| crystal | symmetry | case | measured | functional | result |
|---|---|---|---|---|---|
| Al2BAs3 | P3m1 | - | - | PBEsol | lowest optical phonon at the zone centre (negative if imaginary) 61.70 cm⁻¹; mean linear thermal expansion coefficient at 300 K 4.486 10⁻⁶/K; thermal expansion coefficient across the c axis at 300 K 5.766 10⁻⁶/K; thermal expansion coefficient along the c axis at 300 K 1.926 10⁻⁶/K; mean Grüneisen parameter at 300 K 0.619; heat capacity at constant pressure at 300 K 127.08 J/(mol K) |
| ordered InP0.75Sb0.25 | P-43m | - | - | PET-OMAD-S (machine-learned potential) | lowest optical phonon at the zone centre (negative if imaginary) 54.12 cm⁻¹; mean linear thermal expansion coefficient at 300 K 6.468 10⁻⁶/K; mean Grüneisen parameter at 300 K 0.794; heat capacity at constant pressure at 300 K 46.44 J/(mol K); entropy at 298.15 K 70.64 J/(mol K) |
| anhydrite (CaSO4) | Cmcm | - | linear thermal expansion coefficient = 16 10⁻⁶/K (293 to 873 K), heat capacity = 23.82 cal/(mol K) (anhydrite, 298 K, insoluble form), standard entropy = 106.7 J/(mol K) (insoluble form, 298 K) | PBEsol | lowest optical phonon at the zone centre (negative if imaginary) 57.61 cm⁻¹; mean linear thermal expansion coefficient at 300 K 12.80 10⁻⁶/K; mean Grüneisen parameter at 300 K 1.152; heat capacity at constant pressure at 300 K 101.70 J/(mol K); entropy at 298.15 K 109.14 J/(mol K) |
| AlB2-type TiB2 | - | 5 GPa | TiB2 (AlB2 type, P6/mmm) at ambient pressure: linear thermal expansion coefficient = 8.1 10⁻⁶/K; TiB2 (P6/mmm) at ambient pressure: linear thermal expansion coefficient = 8.65 10⁻⁶/K (along c, 300 to 1000 K, X-ray diffraction), heat capacity = 44.1 J/(mol K) (298.15 K); TiB2 (hexagonal, P6/mmm) at ambient pressure: linear thermal expansion coefficient = 6.6 10⁻⁶/K (in the basal plane, 298 to 1273 K) | PET-OMAD-S (machine-learned potential) | lowest optical phonon at the zone centre (negative if imaginary) 515.9 cm⁻¹; mean linear thermal expansion coefficient at 300 K 5.299 10⁻⁶/K; thermal expansion coefficient across the c axis at 300 K 2.131 10⁻⁶/K; thermal expansion coefficient along the c axis at 300 K 11.63 10⁻⁶/K; mean Grüneisen parameter at 300 K 1.420; heat capacity at constant pressure at 300 K 43.44 J/(mol K) |
| tetragonal TaNi3 | - | - | - | PBEsol | lowest optical phonon at the zone centre (negative if imaginary) 164.0 cm⁻¹; mean linear thermal expansion coefficient at 300 K 8.542 10⁻⁶/K; thermal expansion coefficient across the c axis at 300 K 8.030 10⁻⁶/K; thermal expansion coefficient along the c axis at 300 K 9.565 10⁻⁶/K; mean Grüneisen parameter at 300 K 1.916; heat capacity at constant pressure at 300 K 95.36 J/(mol K) |
| Ge2Si | I4_1/amd | - | - | PBEsol | lowest optical phonon at the zone centre (negative if imaginary) 86.01 cm⁻¹; mean linear thermal expansion coefficient at 300 K 4.837 10⁻⁶/K; mean Grüneisen parameter at 300 K 0.660; heat capacity at constant pressure at 300 K 66.48 J/(mol K); entropy at 298.15 K 83.52 J/(mol K) |
| LaNi2B2C | I4/mmm | - | - | PET-OMAD-S (machine-learned potential) | lowest optical phonon at the zone centre (negative if imaginary) 105.0 cm⁻¹; mean linear thermal expansion coefficient at 300 K 13.01 10⁻⁶/K; mean Grüneisen parameter at 300 K 2.214; heat capacity at constant pressure at 300 K 120.66 J/(mol K); entropy at 298.15 K 137.76 J/(mol K) |
| Sr2NH | R-3m | - | - | PET-OMAD-S (machine-learned potential) | lowest optical phonon at the zone centre (negative if imaginary) 120.6 cm⁻¹; mean linear thermal expansion coefficient at 300 K 18.26 10⁻⁶/K; mean Grüneisen parameter at 300 K 1.423; heat capacity at constant pressure at 300 K 82.76 J/(mol K); entropy at 298.15 K 98.00 J/(mol K) |
| Hf4CN3 | Pm-3m | - | - | PBEsol | lowest optical phonon at the zone centre (negative if imaginary) 153.4 cm⁻¹; mean linear thermal expansion coefficient at 300 K 5.844 10⁻⁶/K; mean Grüneisen parameter at 300 K 1.774; heat capacity at constant pressure at 300 K 157.36 J/(mol K); entropy at 298.15 K 167.44 J/(mol K) |
| PbTa2O6 | P-31m | - | - | PBEsol | lowest optical phonon at the zone centre (negative if imaginary) 22.60 cm⁻¹; mean electronic relative permittivity 5.204; mean linear thermal expansion coefficient at 300 K 9.016 10⁻⁶/K; mean Grüneisen parameter at 300 K 1.086; heat capacity at constant pressure at 300 K 175.86 J/(mol K); entropy at 298.15 K 222.39 J/(mol K) |
| In2AlP3 | P3m1 | - | - | PBEsol | lowest optical phonon at the zone centre (negative if imaginary) 47.72 cm⁻¹; mean linear thermal expansion coefficient at 300 K 3.695 10⁻⁶/K; mean Grüneisen parameter at 300 K 0.519; heat capacity at constant pressure at 300 K 132.42 J/(mol K); entropy at 298.15 K 172.38 J/(mol K) |
| BaFe2P2 | I4/mmm | - | - | PBEsol | lowest optical phonon at the zone centre (negative if imaginary) 105.3 cm⁻¹; mean linear thermal expansion coefficient at 300 K 8.774 10⁻⁶/K; mean Grüneisen parameter at 300 K 1.194; heat capacity at constant pressure at 300 K 110.45 J/(mol K); entropy at 298.15 K 129.60 J/(mol K) |
| GaAl2P3 | I-4m2 | - | - | PET-OMAD-S (machine-learned potential) | lowest optical phonon at the zone centre (negative if imaginary) 103.6 cm⁻¹; mean linear thermal expansion coefficient at 300 K 3.474 10⁻⁶/K; mean Grüneisen parameter at 300 K 0.491; heat capacity at constant pressure at 300 K 127.02 J/(mol K); entropy at 298.15 K 140.52 J/(mol K) |
| tetragonal PbTiO3 | P4mm | at 20 GPa | PbTiO3 (P4mm) at ambient pressure: heat capacity = 104.4 J/(mol K) (298 K); PbTiO3 (macedonite, P4mm) at ambient pressure: standard entropy = 111.9 J/(mol K) (298.15 K); PbTiO3 (P4mm) at ambient pressure: linear thermal expansion coefficient = -6.63 10⁻⁶/K (298 to 763 K, mean coefficient of the unit-cell volume) | PET-OMAD-S (machine-learned potential) | lowest optical phonon at the zone centre (negative if imaginary) 28.53 cm⁻¹; mean linear thermal expansion coefficient at 300 K 3.846 10⁻⁶/K; mean Grüneisen parameter at 300 K 0.973; heat capacity at constant pressure at 300 K 99.80 J/(mol K); entropy at 298.15 K 120.70 J/(mol K) |
| ZnGeN2 | R-3m | - | - | PBEsol | lowest optical phonon at the zone centre (negative if imaginary) 92.68 cm⁻¹; mean linear thermal expansion coefficient at 300 K 12.34 10⁻⁶/K; thermal expansion coefficient across the c axis at 300 K 11.38 10⁻⁶/K; thermal expansion coefficient along the c axis at 300 K 14.25 10⁻⁶/K; mean Grüneisen parameter at 300 K 2.311; heat capacity at constant pressure at 300 K 81.12 J/(mol K) |
| fluoroperovskite CsCaF3 | - | - | - | PBEsol | lowest optical phonon at the zone centre (negative if imaginary) 85.84 cm⁻¹; mean linear thermal expansion coefficient at 300 K 16.57 10⁻⁶/K; mean Grüneisen parameter at 300 K 1.288; heat capacity at constant pressure at 300 K 116.60 J/(mol K); entropy at 298.15 K 169.55 J/(mol K) |
| chalcopyrite CuGaTe2 | I-42d | - | linear thermal expansion coefficient = 6.9 10⁻⁶/K (chalcopyrite, 300 K) | PET-OMAD-S (machine-learned potential) | lowest optical phonon at the zone centre (negative if imaginary) 50.28 cm⁻¹; mean linear thermal expansion coefficient at 300 K 8.525 10⁻⁶/K; mean Grüneisen parameter at 300 K 0.919; heat capacity at constant pressure at 300 K 96.64 J/(mol K); entropy at 298.15 K 164.00 J/(mol K) |
| chalcopyrite CuInTe2 | - | 1.5 GPa | CuInTe2 (I-42d) at ambient pressure: linear thermal expansion coefficient = 9.29 10⁻⁶/K (300 K, quoted from Novikova), standard entropy = 180.8 J/(mol K) (298 K, integrated from measured Cp, low-temperature calorimetry) | PBEsol | lowest optical phonon at the zone centre (negative if imaginary) 45.09 cm⁻¹; mean linear thermal expansion coefficient at 300 K 5.537 10⁻⁶/K; mean Grüneisen parameter at 300 K 0.685; heat capacity at constant pressure at 300 K 96.72 J/(mol K); entropy at 298.15 K 171.32 J/(mol K) |
| half-Heusler NbFeBi | F-43m | - | - | PET-OMAD-S (machine-learned potential) | lowest optical phonon at the zone centre (negative if imaginary) 182.1 cm⁻¹; mean linear thermal expansion coefficient at 300 K 8.848 10⁻⁶/K; mean Grüneisen parameter at 300 K 1.927; heat capacity at constant pressure at 300 K 70.98 J/(mol K); entropy at 298.15 K 97.77 J/(mol K) |
| chalcopyrite MgGeAs2 | - | - | - | PET-OMAD-S (machine-learned potential) | lowest optical phonon at the zone centre (negative if imaginary) 60.95 cm⁻¹; mean linear thermal expansion coefficient at 300 K 5.483 10⁻⁶/K; mean Grüneisen parameter at 300 K 0.575; heat capacity at constant pressure at 300 K 92.64 J/(mol K); entropy at 298.15 K 133.88 J/(mol K) |
| SrPd2Si2 | I4/mmm | - | - | PBEsol | lowest optical phonon at the zone centre (negative if imaginary) 104.2 cm⁻¹; mean linear thermal expansion coefficient at 300 K 13.64 10⁻⁶/K; mean Grüneisen parameter at 300 K 1.945; heat capacity at constant pressure at 300 K 120.70 J/(mol K); entropy at 298.15 K 165.95 J/(mol K) |
| Hf2Ge | I4/mcm | - | - | PBEsol | lowest optical phonon at the zone centre (negative if imaginary) 94.69 cm⁻¹; mean linear thermal expansion coefficient at 300 K 7.587 10⁻⁶/K; thermal expansion coefficient across the c axis at 300 K 6.692 10⁻⁶/K; thermal expansion coefficient along the c axis at 300 K 9.378 10⁻⁶/K; mean Grüneisen parameter at 300 K 1.540; heat capacity at constant pressure at 300 K 73.02 J/(mol K) |
| Ir3Ni | P-6m2 | - | - | PET-OMAD-S (machine-learned potential) | lowest optical phonon at the zone centre (negative if imaginary) 87.71 cm⁻¹; mean linear thermal expansion coefficient at 300 K 7.454 10⁻⁶/K; thermal expansion coefficient across the c axis at 300 K 5.924 10⁻⁶/K; thermal expansion coefficient along the c axis at 300 K 10.51 10⁻⁶/K; mean Grüneisen parameter at 300 K 2.486; heat capacity at constant pressure at 300 K 96.52 J/(mol K) |
| Rb2PtC2 | P-3m1 | - | - | PET-OMAD-S (machine-learned potential) | lowest optical phonon at the zone centre (negative if imaginary) 35.28 cm⁻¹; mean linear thermal expansion coefficient at 300 K 21.77 10⁻⁶/K; thermal expansion coefficient across the c axis at 300 K 35.18 10⁻⁶/K; thermal expansion coefficient along the c axis at 300 K -5.037 10⁻⁶/K; mean Grüneisen parameter at 300 K 1.355; heat capacity at constant pressure at 300 K 107.35 J/(mol K) |